First-principles data

Li2MgS4Sn (space group P4122, #91); DFT (r2SCAN); V/N 18.0 Å³/atom
Hg3S2Se (space group P3m1), at 6 GPa; DFT-LDA; V/N 23.8 Å³/atom
CaF2-type Ga2Pt; SevenNet-0 (machine-learned potential); V/N 18.0 Å³/atom; vs experiment: volume 17.21 Å³/atom (diffraction)
AsCNb2 MAX phase (space group P63/mmc, #194); DFT (PBEsol); V/N 14.0 Å³/atom
Li2N2Zr (space group P-3m1, #164), (0001)-plane biaxial strain: +1.6%; DFT (r2SCAN); V/N 10.4 Å³/atom
rock-salt SSc (space group Fm-3m, #225); DFT (r2SCAN); V/N 17.7 Å³/atom; vs experiment: volume 17.23 Å³/atom (diffraction)
CTe2Ti2 (space group P-3m1, #164); r²SCAN+rVV10; V/N 18.9 Å³/atom
ArBaO2Tl2 (space group R-3m, #166); rev-vdW-DF2; V/N 26.8 Å³/atom
Au2In3Na3Pt (space group P-62m, #189); DFT (PBE); V/N 22.9 Å³/atom
GaN2Sc (space group P3m1, #156), (0001)-plane biaxial strain: -3%; PET-OMat-S (machine-learned potential); V/N 12.8 Å³/atom
AlN2Sc (space group P-4m2, #115), (001)-plane biaxial strain: -0.8%; r²SCAN+rVV10; V/N 12.3 Å³/atom
Al2AsSb (space group P-4m2, #115), (001)-plane biaxial strain: +2%; PET-OMat-S (machine-learned potential); V/N 27.3 Å³/atom